First-principles data

crystal  space group  system  theory  remark  result  measured
Ba2Cd3In intermetallic  No. 8  -  r2SCAN+rVV10  -  formation energy -0.4 eV per atom  -
MgTiMo(PO4)3  No. 161  -  r2SCAN+U  -  energy above hull 34 meV/atom; density 3.35 g/cm³  -
gallium aluminum nitride (Ga2AlN3)  No. 44  -  G0W0 with spin-orbit coupling  -  calculated band gap 4.2 eV  Ga2AlN3 (alloy, P63mc): band gap = 4.09 eV (film, photoluminescence peak)
chromium manganese gallium nitride (CrMnGaN)  No. 164  -  DFT-r2SCAN  -  field gradient Vzz (Cr) 0.62 ×10²¹ V/m²; field gradient's asymmetry (Cr) 0.75; quadrupole coupling size (Cr) 2.26 MHz; highest NQR line (Cr) 1.23 MHz; field gradient Vzz (Mn) 0.89 ×10²¹ V/m²; field gradient's asymmetry (Mn) 0.58  -
potassium tin fluoride (K3SnF9)  No. 15  -  DFT-r2SCAN  -  nearest neighbours (F–F) 1.71 Å; nearest neighbours (Sn–F) 1.96 Å; nearest neighbours (K–F) 2.60 Å  -
palladium bismuth antimonide (Pd5Bi2Sb2)  No. 12  -  DFT-r2SCAN  -  states at Fermi level with spin-orbit coupling 0.40 per eV per atom  -
bilayer with WTeSe on top of ZrS2  -  -  r2SCAN+rVV10  -  binding energy 15.91 meV/Å²; spacing 3.364 Å; interface dipole -0.146 eV  -
Sr2Pd4InSn3 intermetallic  No. 115  -  DFT-r2SCAN  -  absorption of a small sphere in water (400 to 700 nm) 38 μm²/μm³; absorption of a small sphere in water (700 to 1350 nm) 4.9 μm²/μm³  -
hafnium niobium silicide (HfNbSi)  No. 129  -  DFT-r2SCAN  -  formation energy -0.7 eV per atom  -
Ag3SiF7  Cm  +1.5% biaxial strain in the (100) plane  DD-r2SCANH+SOC  -  calculated smallest direct gap 5.306 eV  -
lanthanum copper silicide (LaCu4Si3)  No. 123  -  DFT-r2SCAN  -  electrons per atom (filled shells, Si 3p) 3.2; band centre from the Fermi level (filled shells, Si 3p) -3.29 eV  -
AlVO4-type aluminium orthophosphate  -  -  DFT-r2SCAN  -  calculated least direct gap 6.68 eV  -
SrNi3B  Imma  -  DFT-r2SCAN  -  lattice constant a 4.990 Å; lattice constant b 7.415 Å; lattice constant c 7.916 Å; density 6.225 g/cm³; mean distance to the nearest neighbour 2.220 Å  -
TlGeAsO4  No. 11  -  r2SCAN + spin-orbit coupling  -  valence spin splitting 0.00 meV; valence spin splitting coefficient α 0.00 eV Å; conduction spin splitting 0.00 meV; conduction spin splitting coefficient α 0.00 eV Å  -
calcium cadmium iodide (Ca2CdI6)  No. 162  freestanding sheet, 4 ML  HSE06+D3  -  mean distance to the nearest neighbour 3.049 Å  -
tetrachlorostannane (SnCl4)  No. 14  119Sn Mössbauer spectrum  r2SCAN+rVV10  -  isomer shift against CaSnO3 or SnO2 (Sn) 0.91 mm/s; quadrupole splitting (Sn) -0.08 mm/s; field gradient Vzz (Sn) 0.84 ×10²¹ V/m²; field gradient's asymmetry (Sn) 0.85  -
K4SnSe4  Pnma  -  r2SCAN+rVV10  -  volume 34 Å³ per atom  -
amorphous AlN  -  interstitial H, mean over sites  DFT-HSE06  this method failed its lab check in oxides; a learned potential made the glass; only 1 of 6 sites gave a value  effective correlation energy U (charge 0) -0.78 eV  -
Nb2Fe3Ge  P63/mmc  -  DFT-r2SCAN  -  interband ε2 (0.5 eV) 100; interband ε2 (0.75 eV) 66; interband ε2 (1 eV) 49; interband ε2 (1.25 eV) 35; interband ε2 (1.5 eV) 32; interband ε2 (2 eV) 23  -
gold indium germanide (Au7In2Ge2)  No. 12  -  DFT-r2SCAN  -  formation energy -0.1 eV per atom  -
Mg2Ga5Al2 intermetallic  No. 2  -  DFT-r2SCAN  -  elastic constant (C11) 82.8 GPa; elastic constant (C12) 36.0 GPa; elastic constant (C13) 40.7 GPa; elastic constant (C22) 96.5 GPa; elastic constant (C23) 34.5 GPa; elastic constant (C33) 108 GPa  -
indium bismuth sulfide (InBiS)  No. 12  freestanding sheet, 1 monolayer  PET-OMat-S+D3(BJ) (machine-learned potential)  -  cleavage energy 0.4 J/m²  -
calcium rhodium iridium germanide (CaRhIrGe2)  No. 119  -  DFT-HSE06  -  calculated band gap 0.0 eV  -
Au3Cd intermetallic  No. 139  +2% strain applied along the [110] axis  DFT-r2SCAN  -  lattice constant a 4.199 Å; lattice constant c 8.240 Å; density 16.08 g/cm³; mean distance to the nearest neighbour 2.936 Å; shortest distance from Cd to its first shell of neighbours 2.936 Å; longest distance from Cd to its first shell of neighbours 3.002 Å  -
Rb2Sn2PBi  No. 156  -  DFT-r2SCAN  -  volume 36 Å³ per atom  -
LuScB2O6  No. 148  -  DFT-HSE06  -  calculated band gap 6.6 eV  -
La3TeO7  No. 63  -  DFT-r2SCAN  -  unscreened plasma energy of free electrons 1.49 eV; least unscreened plasma energy over polarisations 0.33 eV; lowest plasmon 1.17 eV; interband onset 3.36 eV; width of clear window above plasmon 2.19 eV; sunlight absorbed by an opaque piece 82 %  -
InV(BF4)F2  No. 1  -  r2SCAN+U+rVV10 shifted to the HSE06 gap  -  onset of direct absorption at 1 per μm 3.92 eV; calculated onset above band gap 0.46 eV; onset of direct absorption at 10 per μm 5.24 eV; direct absorption at 589 nm 0.00 per μm; efficiency of an ideal solar cell 0.5 μm thick by direct absorption 0.3 %  -
technetium nickel boride (TcNi2B2)  No. 12  -  DFT-r2SCAN  -  volume 9 Å³ per atom  -
K2Mg2PAs  P4mm  -  DFT-HSE06  -  calculated band gap 2.2 eV  -
magnesium nickel chloride (Mg3NiCl8)  No. 166  -  r2SCAN+U+rVV10  -  distance to the next valence band of its spin 0.15 eV  -
Ti2WRu intermetallic  No. 123  -  DFT-r2SCAN  -  electrons per atom (filled shells, Ti 3d) 2.8; band centre from the Fermi level (filled shells, Ti 3d) -1.85 eV; electrons per atom (filled shells, W 5d) 5.1; band centre from the Fermi level (filled shells, W 5d) -1.87 eV; electrons per atom (filled shells, Ru 4d) 7.4; band centre from the Fermi level (filled shells, Ru 4d) -2.57 eV  -